First-principles data

At the r²SCAN+U level, Mn3(AsO4)2 (manganese(II) arsenate) [P2_1/c] shows a volume of 13.2 A^3/atom. As measured, it has a volume of 13.01 Å³/atom (293 K, diffraction).